## silicon carbide (SiC) (space group P3m1), -0.75% isotropic strain within the (0001) plane
PBE0@PBE results
computed band gap: 1.9 eV
experiment: unstrained SiC (6H, P63mc): band gap = 3.02 eV

## InAl3P4 (space group I-42m)
PBEsol results
bulk modulus: 82 GPa

## alpha-boron
HSE06@PBE results
computed band gap: 1.9 eV
experiment: B (phase not stated): band gap = 1.55 eV (298 K)

## RaBaO2 (space group Pmmn)
r²SCAN results
density: 7.33 g/cm³
energy above competing phases: 4 meV/atom
cohesive energy: 4.93 eV/atom

## YHf2O5F (space group Pc)
r²SCAN results
density: 8.54 g/cm³
energy above competing phases: 52 meV/atom
cohesive energy: 7.43 eV/atom

## metaarsenous acid (HAsO2) (space group Pna21)
HSE06 results
computed band gap: 5.2 eV

## CrMoCl6 (space group R-3)
PBE results
largest atomic moment: 2.91 μB
magnetisation: 0.39 T
lead of parallel spins over the best other order: 8 meV per magnetic atom

## LiCuF4 (space group Cmmm)
r²SCAN results
volume: 10 Å³ per atom

## CdZnSeTe (space group R3m)
PBEsol results
volume: 28 Å³ per atom

## rhombohedral BTO, +3% isotropic strain within the (0001) plane
PET-MAD-S 1.6+D3(BJ) (machine-learned potential) results
energy relative to the unstrained cell: 20.55 meV/atom
mean in-plane stress, positive in tension: 7.942 GPa

## TaAsCl (space group R3m)
PBEsol results
density of states within about 0.2 eV of the Fermi level: 0.458 states/eV per atom

## CaMg2Bi2 (space group P-3m1)
PET-OMAD-S (machine-learned potential) results
bulk modulus: 35 GPa
experiment: bulk modulus = 36 GPa (resonant ultrasound spectroscopy)

## Na3As-type sodium antimonide, -0.75% isotropic strain within the (0001) plane
PBEsol results
lowest optical phonon at the zone centre (negative if imaginary): 45.72 cm⁻¹

## CH3NH3SnCl3 (space group Pm)
r2SCAN+rVV10 results
density: 2.40 g/cm³
energy above competing phases: 44 meV/atom
cohesive energy: 3.49 eV/atom

## NiPd2Au (space group P4/mmm), double counting: fixed, kelvin: 600
PBEsol+DMFT at 600 K with a fixed double counting results
magnetic ions' share of the states at the poorer edge of the gap by DMFT, taken as 0 if there is no gap or a wide band sets it: 0.0 %

## Sr2ErRuO6 (space group P21/c)
PBE results
remark: 4f moments left out
magnetic moment: 0.0 μB per atom